| crystal | symmetry | case | measured | method | atomic volume [Å3/atom] |
|---|---|---|---|---|---|
| RuCuNiAl3 | P3m1 | - | - | PET-OMat-S (machine-learned potential) | 13.0 |
| YPd$_{4}$Al$_{3}$ | R$\bar{3}$m | - | - | r2SCAN | 16.7 |
| NaHf$_{8}$Cu$_{4}$Si$_{8}$As$_{4}$Te$_{2}$Se$_{2}$Cl | I4/mmm | - | - | r2SCAN+rVV10 | 18.0 |
| Ga6NP3As2 | Pm | - | - | r2SCAN | 19.3 |
| Ba$_{2}$NbSnO$_{6}$ | P4/mmm | - | - | PBEsol | 14.1 |
| LiSe$_{2}$ | Pa$\bar{3}$ | - | - | HSE06 | 21.5 |
| monoclinic KAuCl4 | #15 | - | KAuCl4 (P21/c): volume 27.61 Å³/atom (diffraction) | PET-OMAD-S+D3(BJ) (machine-learned potential) | 25.0 |
| Hg$_{2}$Zn$_{2}$OF$_{6}$ | Fd$\bar{3}$m | - | volume 12.54 Å³/atom (diffraction) | r2SCAN | 12.9 |
| YRh$_{2}$NiB | P4/mmm | - | - | PET-MAD-S 1.6 (machine-learned potential) | 14.0 |
| Sc$_{2}$Mg$_{5}$Zr | I4/mmm | - | - | r2SCAN | 22.5 |
| Fe3CoNi3 | R3m | - | - | r2SCAN | 11.2 |
| ordered Zr$_{0.5}$Ti$_{0.5}$Cu | Fm$\bar{3}$m | - | - | r2SCAN | 16.0 |
| La$_{3}$InCu$_{4}$O$_{8}$ | R$\bar{3}$m | - | - | PBEsol | 16.7 |
| Tl$_{3}$Er$_{3}$PaS$_{8}$ | R$\bar{3}$m | - | - | r2SCAN+rVV10 | 27.1 |
| SrLaZn$_{2}$Sb$_{2}$ | P$\bar{3}$m1 | - | - | vdW-DF-cx | 26.6 |
| Sr$_{4}$LaY$_{3}$Te$_{8}$ | R$\bar{3}$m | - | - | r2SCAN+rVV10 | 33.0 |
| Ta$_{5}$Mn$_{4}$Fe | P4/mmm | - | - | r2SCAN | 14.1 |
| Ti3Mn | Immm | at 4.5 GPa | - | r2SCAN | 14.7 |
| AlNSCl$_{3}$ | P2$_{1}$/c | - | - | r2SCAN+rVV10 | 23.5 |
| Hf2Rh3Pd3 | Pmmm | - | - | r2SCAN | 15.4 |
| AgAlSiS$_{4}$ | I$\bar{4}$ | -0.5% biaxial strain in the (001) plane | - | MACE-MPA-0 (machine-learned potential) | 22.4 |
| Zr$_{3}$GaN | Cmcm | - | - | r2SCAN | 17.2 |
| LuPd | P2$_{1}$/m | - | LuPd (Pm-3m): volume 19.91 Å³/atom (diffraction) | PBEsol | 20.3 |
| Rb$_{2}$Ti$_{4}$H$_{3}$F$_{21}$ | P$\bar{1}$ | - | - | r2SCAN | 14.9 |
| CoMnRuO$_{6}$ | P4$_{2}$nm | - | - | r2SCAN+U | 9.5 |
| Sn2Si2O7 | P-1 | - | - | r2SCAN | 12.6 |
| KLiCrO4 | I-4 | - | KLiCrO4 (Pna21): volume 15.01 Å³/atom (diffraction) | PET-OMAD-S (machine-learned potential) | 17.3 |
| RbTl$_{2}$NbSe$_{4}$ | I$\bar{4}$2m | - | - | r2SCAN | 33.0 |
| Be2Zr | P6/mmm | - | - | HISS | 13.5 |
| Sc$_{2}$S$_{3}$ | R$\bar{3}$c | - | - | r2SCAN | 21.2 |
| LiNi$_{2}$Br$_{6}$ | C2/m | - | - | r2SCAN+U+rVV10 | 23.4 |
| ordered Hg$_{0.5}$Zn$_{0.5}$Te | P3m1 | - | - | PET-OMAD-S (machine-learned potential) | 31.3 |